First-principles data

Calculations on AuGeSc (F-43m) (+1.6% uniaxial deformation along [111]) with LDA yield an average volume per atom of 19 Å³/atom. As measured, unstrained AuGeSc (P63mc) has a volume of 18.34 Å³/atom (diffraction).
Calculations on CaHfLa2O6 (R3) with r²SCAN yield an average volume per atom of 15 Å³/atom.
With PBEsol, we obtain for NdO2Rb(11-20) (R-3m) (3.6 Å thick film) an E_vac − E_CBM of 1.6 eV.
With HSE12, we obtain for Ag8Ni (I4/mmm) (under biaxial strain of +3% in the (001) plane) a theoretical Eg of 0.0 eV.
With r²SCAN, we obtain for AgIn6Sn (P-1) a spectral reflectance R(λ) at 450 nm of 81 %, a spectral reflectance R(λ) at 550 nm of 80 %, a spectral reflectance R(λ) at 633 nm of 82 % and a spectral reflectance R(λ) at 650 nm of 83 %.
Calculations on Cd7STe6 (R-3m) with PET-OMAD-S (machine-learned potential) yield a wavenumber of the lowest-lying optical phonon at the Brillouin zone centre (negative if imaginary) of -44.22 cm^-1.
Calculations on rock-salt SmTe (Fm-3m) (4f electrons in the valence) with r²SCAN+U yield an elastic stiffness coefficient c33 of 89.7 GPa, an elastic stiffness coefficient c44 of 16.7 GPa and an elastic stiffness coefficient c66 of 16.7 GPa.
With r²SCAN, we obtain for Se2Si2Zr5 (Cmce) a mean atoms-in-molecules (AIM) basin volume for Zr of 15.6 Å^3, a mean atoms-in-molecules (AIM) basin volume for Si of 21.4 Å^3 and a mean atoms-in-molecules (AIM) basin volume for Se of 25.6 Å^3.
With r²SCAN, we obtain for theta-Al2O3 (T = 600 K) a frequency at which the normalised accumulated lattice thermal conductivity reaches 50% of 157 cm^-1 and a frequency at which the normalised accumulated lattice thermal conductivity reaches 90% of 417 cm^-1.
Calculations on Co3CuO16P4 (Pm) with r²SCAN+U yield a theoretical Eg of 0.5 eV.
With r²SCAN+rVV10, we obtain for NaLiPbSe2 (C2/m) a NN Li–Se separation of 2.52 Å, a NN Pb–Se separation of 2.84 Å and a NN Na–Se separation of 2.86 Å.
With r²SCAN, we obtain for CNb2Se (P63/mmc) a worst-axis ρ0λ of 35.6 ×10⁻¹⁶ Ω m².
With r²SCAN+rVV10, we obtain for CrTe4Ti (C2/m) a single-crystal elastic constant C44 of 17.6 GPa, a single-crystal elastic constant C55 of 12.1 GPa, a single-crystal elastic constant C66 of 21.3 GPa, a single-crystal elastic constant C15 of -3.4 GPa, a single-crystal elastic constant C25 of -2.4 GPa and a single-crystal elastic constant C35 of -7.5 GPa.
Calculations on ordered AgGaTe1.5S0.5(110) (C2) (Ag termination above Te, from the bulk band edges) with r²SCAN+rVV10 yield an E_vac − E_CBM of 4.1 eV.
With HSE06, we obtain for the La-Zr pair (La_Hf–Zr_Hf) in m-HfO2 a pairing energy for Fermi level in the middle of the gap (energy cost of separating the pair) of 0.02 eV, a pairing energy for Fermi level at the conduction band minimum (energy cost of separating the pair) of -0.09 eV and a pairing energy for neutral defects (energy cost of separating the pair) of 0.02 eV.
With HSE06, we obtain for Cs2CuNbTe4 (Fddd) a theoretical Eg of 1.9 eV.